{"formula": "amorphous Hf51Y28Al21 oxynitride with 47% N", "xc": "r2SCAN+rVV10", "remark": "a learned potential made the glass; this method failed its lab check; its conductivities tend to be low", "Allen-Feldman thermal conductivity at 300 K [W/(m K)]": 0.755, "thermal diffusivity at 300 K [mm²/s]": 0.326}
{"formula": "ordered Mg0.125Zn0.875O", "sg": "No. 156", "case": "neutral oxygen vacancy, 3d position, fractional coordinates 0.5, 0.5, 0.38, O-rich chemical potential", "xc": "r2SCAN", "unrelaxed formation energy [eV]": 4.51, "change of net moment [μB]": 0.0}
{"formula": "CoSi(110) (P2_13)/KTbS2(10-14) (R-3m)", "xc": "r2SCAN+rVV10", "shortest distance across [Å]": 2.25, "interface dipole [eV]": 1.59}
{"formula": "Ag2HgGeS3Te", "sg": "Cm", "case": "+1.5% biaxial strain in the (001) plane", "xc": "SevenNet-0 (machine-learned potential)", "lowest optical phonon at the zone centre (negative if imaginary) [cm⁻¹]": 22.34}
{"formula": "MnF3", "sg": "P321", "xc": "r2SCAN+U", "electrons per atom (filled shells, Mn 3d)": 4.7, "band centre from the valence band top (filled shells, Mn 3d) [eV]": -3.83, "electrons per atom (filled shells, F 2p)": 5.6, "band centre from the valence band top (filled shells, F 2p) [eV]": -3.98}
{"formula": "Y3Ir2Si4", "sg": "No. 12", "xc": "r2SCAN", "permittivity at 633 nm (ε1)": 3.5, "permittivity at 633 nm (ε2)": 16}
{"formula": "Li2InCl3", "sg": "No. 71", "xc": "PET-MAD-S 1.6 (machine-learned potential)", "lowest optical phonon at the zone centre (negative if imaginary) [cm⁻¹]": -26.16}
{"formula": "GaAlAsSb", "sg": "Pmm2", "case": "at 3 GPa", "xc": "GAM", "calculated band gap [eV]": 0.3}
{"formula": "ZnCd3SeTe3", "sg": "No. 25", "xc": "evGW0@r2SCAN", "calculated band gap [eV]": 1.7}
{"formula": "MnGa4", "sg": "No. 229", "xc": "LDA", "density of states within about 0.4 eV of the Fermi level [states/eV per atom]": 0.367, "largest spin moment on one atom [μB]": 1.354, "lab value": "ordered moment = 0.8 μB (for Mn, at 1.5 K, by neutron powder diffraction, on a polycrystal)"}
{"formula": "RbInH2", "sg": "No. 63", "xc": "r2SCAN", "electron density of states mass [m_e]": 0.30, "effective density of conduction states at 300 K [per cm³]": 4e+18, "distance to the next conduction band [eV]": 0.64, "hole mass [m_e]": 0.27, "hole density of states mass [m_e]": 2.2, "effective density of valence states at 300 K [per cm³]": 8.4e+19}
{"formula": "TiAl3", "sg": "No. 139", "case": "platinum dissolved at low concentration", "xc": "r2SCAN", "remark": "it replaces Al; with a chemical potential of -0.34 eV for the replaced atom", "heat of solution from its element [eV]": -1.80}
{"formula": "AlPSe4", "sg": "P-42c", "xc": "r2SCAN+SOC", "undoped conductivity over relaxation time (900 K) [×10¹⁸ per Ω m s]": 5.3e-05}
{"formula": "Ti2MnFe3", "sg": "R-3m", "xc": "r2SCAN", "unscreened plasma energy of free electrons [eV]": 3.53, "least unscreened plasma energy over polarisations [eV]": 3.33, "lowest plasmon [eV]": 9.56, "plasmonic quality −ε1/ε2 at 633 nm": 0.14, "sunlight absorbed by an opaque piece [%]": 39, "daylight through a 10 nm film [%]": 17}
{"formula": "C13H10N4O4", "sg": "No. 2", "xc": "r2SCAN+rVV10", "hole mass (at 19° from a) [m_e]": 2.5, "hole mass (at 14° from [11−1]) [m_e]": 9.6, "hole mass (at 20° from [1−1−1]) [m_e]": 27}
{"formula": "MnOs2O8", "sg": "No. 2", "xc": "r2SCAN+SOC", "orbital moments (spins along [−0.52 1 −0.34], Mn) [μB]": 0.026, "orbital moments (spins along [−0.52 1 −0.34], Os) [μB]": -0.064, "orbital moments (spins along [−0.14 −0.05 1], Mn) [μB]": 0.003, "orbital moments (spins along [−0.14 −0.05 1], Os) [μB]": -0.068}
{"formula": "CaAl9ZrO15(BO3)", "sg": "P63/m", "xc": "r2SCAN shifted to the HSE06 gap", "refractive index at long wavelengths": 1.75, "electronic permittivity": 3.07, "refractive index at 589 nm": 1.77, "birefringence at long wavelengths": 0.025, "birefringence at 589 nm": 0.027, "Abbe number": 71, "lab value": "refractive index = 1.816 (painite, at 589 nm, greatest principal value), size of the birefringence = 0.029 (painite, single crystal, at 589 nm)"}
{"formula": "antifluorite Rb2Te", "sg": "Fm-3m", "xc": "r2SCAN+rVV10", "rms displacement along one axis at 298 K (Rb) [Å]": 0.184, "rms displacement along one axis at 298 K (Te) [Å]": 0.167}
{"formula": "InAs/GaSb grown on InAs(001)", "xc": "HSE06+SOC", "electron barrier from the first layer into the second [eV]": 0.898, "hole barrier from the first layer into the second [eV]": -0.588, "calculated first layer's gap [eV]": 0.300, "calculated second layer's gap [eV]": 0.610, "lab value": "the interface of GaSb with InAs: conduction band offset = 0.92 eV (in size), valence band offset = 0.51 eV (in size, InAs grown on GaSb)"}
{"formula": "arsenopyrite-type RuSbS", "case": "ruthenium vacancy", "xc": "r2SCAN with HSE06 band edges", "remark": "further charges may be stable", "emission width at 300 K (hole capture at charge -1) [eV]": 0.20}
{"formula": "RbGaCr2O8", "sg": "No. 12", "case": "substitutional calcium on the rubidium site, 1 of 4 replaced", "xc": "PBEsol", "net spin moment of the cell [μB]": 1, "largest spin moment on one atom [μB]": 0.235}
{"formula": "Mg2Ta2FeCoIr2", "sg": "No. 115", "xc": "r2SCAN", "plasma frequency [eV]": 3.42, "rms Fermi velocity [×10⁵ m/s]": 4.20, "resistivity times mean free path [×10⁻¹⁶ Ω m²]": 18.8, "lowest plasma frequency [eV]": 3.16, "highest plasma frequency [eV]": 3.55, "resistivity times mean free path along best axis [×10⁻¹⁶ Ω m²]": 18.2}
{"formula": "Ag3PO4", "sg": "No. 161", "xc": "r2SCAN", "bulk modulus [GPa]": 82}
{"formula": "Pb2Sn2HgSe5", "sg": "Cm", "case": "on the lattice of Pb2Sn2HgS5", "xc": "r2SCAN", "lowest optical phonon at the zone centre (negative if imaginary) [cm⁻¹]": 30.05}